Formula  Space group  Case  Method  Remark  Result  experiment
PbPt2Y  P6_3/mmc  -  optB88-vdW  -  average DOS within approximately ±0.2 eV of the Fermi level 0.508 states/eV per atom  -
SnBeSb2  I-42d  conduction-band electrons  r2SCAN + SOC  The undoped crystal's own electrons and holes change the coefficient by 10 μV/K or more up to 10¹⁹ per cm³ at 300 K, up to 10¹⁹ at 600 K and up to 10²⁰ at 900 K, and the second set's often at heavier doping and lower temperature too. Those values, of which some even have their sign reversed, hang on the gap, and on giving electrons and holes the same relaxation time. r2SCAN usually makes a gap too narrow. HSE06 gives these bands a gap of 0.37 eV  thermopower at room temperature for a doping level of 1e+18 cm⁻³ -84 uV/K; thermopower at room temperature for a doping level of 1e+19 cm⁻³ -198 uV/K; thermopower at room temperature for a doping level of 1e+20 cm⁻³ -77 uV/K; thermopower at room temperature for a doping level of 1e+21 cm⁻³ -33 uV/K  -
Al5B2P2As5  R3m  -  GFN1-xTB (tight binding)  without LO-TO splitting  maximum zone-center phonon frequency (no LO-TO splitting) 682 cm-1  -
CoHoSi2  Cmcm  -  r2SCAN  -  shear modulus 66 GPa; modulus of elasticity in tension 171 GPa  -
BiSn3Pt4Ca2  P-4m2  -  r2SCAN  -  real permittivity ε′ at 633 nm -8.3; dielectric loss factor ε″ at 633 nm wavelength 12  -
junction between Ba0.5Ca0.5HfO3 and Sr0.5Ca0.5ZrO3 grown on Ba0.5Ca0.5HfO3(001)  -  -  a dielectric-dependent hybrid + SOC  -  valence band offset ΔEv (positive if lower in Sr0.5Ca0.5ZrO3) -0.008 eV; calculated bandgap of Ba0.5Ca0.5HfO3 6.051 eV; calculated bandgap of Sr0.5Ca0.5ZrO3 5.989 eV  -
Ni2Ge(100)/LuNbO4(010) interface  -  -  r2SCAN+rVV10  -  shortest interatomic distance across the interface 1.88 angstrom; interface dipole (ID) 0.846 eV  -
hexagonal FeGe  -  -1.5% isotropic strain within the (10-10) plane  MACE-MPA-0 (machine-learned potential)  -  mean atomic volume 13.9 Å³ per atom  unstrained FeGe (P213): volume = 12.89 Å³/atom (diffraction)
MgPb4Se5  R-3m  -  r2SCAN+rVV10  -  conduction-band density-of-states effective mass 0.72 mₑ; effective density of states in the conduction band at room temperature 1.5e+19 cm^-3; energy difference between the first and second conduction bands 1.09 eV; mh* 0.18 mₑ; mdh* 0.17 mₑ; effective density of states in the valence band at room temperature 1.7e+18 cm^-3  -
CdMg5S6  C2/m  aluminum substitutional on magnesium, Wyck. 2a, frac. coords. 0 0 0, most defect-favoring growth limit  r2SCAN with HSE06 band edges  -  formation energy ΔEf with the Fermi level at the center of the bandgap 0.05 eV  -
wolframite-type TaGaO4  -  [100] axis strained by +1%, remaining dimensions unchanged  r2SCAN  without LO-TO splitting  maximum zone-center phonon frequency (no LO-TO splitting) 830 cm-1  -
CoZnMg6O8  P4/mmm  evaluated at temperature T = 300 K  r2SCAN+U  -  3rd-order/2nd-order force ratio in percent for thermal displacements with classical statistics 14; four-phonon scattering as a percentage of all scattering of heat-carrying phonons 6  -
CaLaZn4  Immm  -  r2SCAN  -  imaginary part of the interband dielectric function at 3 eV 5.1; imaginary part of the interband dielectric function at 5 eV 7.3  -
Al2Ir2Fe2MnTi  P-4m2  nickel substitutional on iron, on 1 of 8 sublattice sites  r2SCAN  doubtful  average DOS within approximately ±0.4 eV of the Fermi level 0.518 states/eV per atom; spin polarization P close to the Fermi level -11.49 %; total spin magnetic moment of the cell 22.09 Bohr magnetons; maximum local spin moment 3.539 Bohr magnetons  -
Ga2AsP(112) [zincblende (110)]/Cu3TaS4(110) interface  -  -  r2SCAN+rVV10  -  W_sep 0.764 J/m^2; shortest interatomic distance across the interface 2.21 angstrom; interface dipole (ID) -1.46 eV  -
Mg5CuZn4  P4/mmm  -  r2SCAN  -  real permittivity ε′ at 633 nm -31; dielectric loss factor ε″ at 633 nm wavelength 10  -
In5Sc3  Cmmm  -  r2SCAN  metallic, and in good metals electrons carry most of the heat  Pugh's ductility index (B/G) 1.86; vl 4.28 km/s; shear sound velocity 2.40 km/s; average speed of sound 2.67 km/s; Debye temperature (ΘD) 281 K; minimum lattice thermal conductivity κ_min 0.63 W/mK  -
Rb3Au2TlBi2  Pm  -  HSE06  -  calculated Eg^dir 1.07 eV; calculated electronic band gap Eg with SOC included 0.10 eV; calculated smallest direct gap including spin–orbit coupling (SOC) 0.84 eV  -
CuIr2Ba  R3m  -  PBEsol  -  elastic constant C13 21.23 GPa; elastic constant C33 135.5 GPa; elastic constant C44 10.77 GPa; isotropic Poisson ratio (VRH) 0.327  -
SnZnCuAgSe4  P1  -  vdW-DF3-opt1  doubtful: it includes the strain energy of another functional's geometry  total-energy difference E − E(ordered I-4) -3.659 meV atom⁻¹  -
AgTlSbBr6  P-31c  -  r2SCAN+rVV10  -  partial DOS of Tl 6s states at EF per eV and Tl atom 0.88; partial DOS of Tl 6p states at EF per eV and Tl atom 0.034; partial DOS of Ag 4d states at EF per eV and Ag atom 0.52; partial DOS of Sb 5s states at EF per eV and Sb atom 0.18; partial DOS of Sb 5p states at EF per eV and Sb atom 0.075; partial DOS of Br 4p states at EF per eV and Br atom 0.45  -
monolayer MoS2 covered by amorphous Sc0.8Y0.2O1.5  -  -  r2SCAN with hybrid band edges  a learned potential made the glass; this method failed its lab check  conduction band offset (Sc0.8Y0.2O1.5 relative to MoS2) 3.212 eV  -
Mg3Ta3Nb3O11  P3m1  -  r2SCAN  -  net magnetization 0.00 μ_B/atom  -
GaY3Te2  Immm  -  r2SCAN+rVV10  -  imaginary part of the interband dielectric function at 0.5 eV 28; imaginary part of the interband dielectric function at 0.75 eV 21; imaginary part of the interband dielectric function at 1 eV 17; imaginary part of the interband dielectric function at 1.25 eV 16; imaginary part of the interband dielectric function at 1.5 eV 13; imaginary part of the interband dielectric function at 2 eV 9.6  -